## CaCu3Al2 [Cmcm]
r2SCAN meta-GGA results
V/N: 17.0 A^3/atom

## hexagonal Hf6Ga2B [#189]
r2SCAN meta-GGA results
V/N: 18.5 A^3/atom

## BaSb2O6 [P4/mmm], -1% biaxial strain in the (001) plane
GGA-PBEsol results
V/N: 13.9 A^3/atom
experiment: unstrained BaSb2O6 (P-31m): volume = 15.59 Å³/atom (294 K, diffraction)

## orthorhombic Ti5Ge2Si2 [#64]
r2SCAN meta-GGA results
V/N: 15.8 A^3/atom

## monoclinic Ba2C2I [#15]
SevenNet-0 (machine-learned potential) results
remark: doubtful: it relaxed to a cell whose proportions differ from the given one's by over 8%
V/N: 32.9 A^3/atom

## cubic CrAl [#221]
OFR2 results
remark: not the ground state
V/N: 13.6 A^3/atom

## alpha-NbPd3, -1.2% biaxial strain in the (001) plane
GGA-PBEsol results
V/N: 14.8 A^3/atom
experiment: unstrained NbPd3 (I4/mmm): volume = 14.90 Å³/atom (diffraction)

## monoclinic VSnAs2 [#4]
r²SCAN+rVV10 results
V/N: 20.6 A^3/atom

## trigonal NiWTe [#156]
rVV10 results
V/N: 18.0 A^3/atom

## orthorhombic Sc2PoS2 [#71]
r²SCAN+rVV10 results
V/N: 25.6 A^3/atom

## Ca2CoIr3 [R-3m]
r2SCAN meta-GGA results
V/N: 17.2 A^3/atom

## hexagonal W2MoSe6 [#187], -0.75% biaxial strain in the (0001) plane
GFN1-xTB (tight binding) results
remark: doubtful: it relaxed to a cell whose proportions differ from the given one's by over 8%
V/N: 19.4 A^3/atom

## monoclinic SrZnPoO5 [#15]
r2SCAN meta-GGA results
V/N: 14.7 A^3/atom

## tetragonal HfAuGeSi [#129]
PET-MAD-S 1.6 (machine-learned potential) results
V/N: 17.3 A^3/atom

## Pb2ZnO3 [P-3m1]
r2SCAN meta-GGA results
V/N: 14.7 A^3/atom

## trigonal TaVC [#156]
r2SCAN meta-GGA results
V/N: 12.4 A^3/atom

## tetragonal Al2Cu [#141]
GGA-PBEsol results
V/N: 14.8 A^3/atom
experiment: Al2Cu (I4/mcm): volume = 14.96 Å³/atom (diffraction)

## double perovskite Ba2CaMoO6
HSE06 hybrid DFT results
V/N: 14.7 A^3/atom
experiment: volume = 14.71 Å³/atom (diffraction)

## cubic AgTeF6 [#225]
r2SCAN meta-GGA results
V/N: 19.9 A^3/atom

## tetragonal YNbO4 [I41/a], +1.5% uniaxial strain along [001]
r²SCAN+D3(BJ) results
V/N: 12.4 A^3/atom
experiment: unstrained YNbO4 (C2/c): volume = 12.36 Å³/atom (diffraction)

## SnSi3 [P-4m2], at 0.5 GPa
WC results
V/N: 23.1 A^3/atom

## CaNiIn4 [Pmma]
r2SCAN meta-GGA results
V/N: 22.5 A^3/atom
experiment: CaNiIn4 (Cmcm): volume = 22.13 Å³/atom (diffraction)

## ScNiAl2 [Cmcm]
r2SCAN meta-GGA results
V/N: 15.8 A^3/atom

## monoclinic Ca2Cu [#12]
r2SCAN meta-GGA results
V/N: 29.9 A^3/atom

## trigonal ordered TiSnS3.5Se0.5 [#156]
rVV10 results
V/N: 22.1 A^3/atom

## trigonal Ti3CSbN [#164]
r2SCAN meta-GGA results
V/N: 13.0 A^3/atom

## KI [Fm-3m]
r²SCAN-L results
V/N: 43.6 A^3/atom
experiment: volume = 43.78 Å³/atom (diffraction)

## monoclinic Ca2MnScO6 [#14]
r²SCAN+U results
V/N: 11.4 A^3/atom

## KSn2I8 [C2/m]
r²SCAN+rVV10 results
V/N: 47.2 A^3/atom

## hexagonal Hf2CuCo3 [#194]
GGA-PBEsol results
V/N: 13.2 A^3/atom

## Sc3Se2S2 [C2/m]
r2SCAN meta-GGA results
V/N: 21.3 A^3/atom

## orthorhombic ordered PbSnSe0.5S1.5 [#65], -0.5% uniaxial strain along [001]
MACE-MPA-0 (machine-learned potential) results
V/N: 26.9 A^3/atom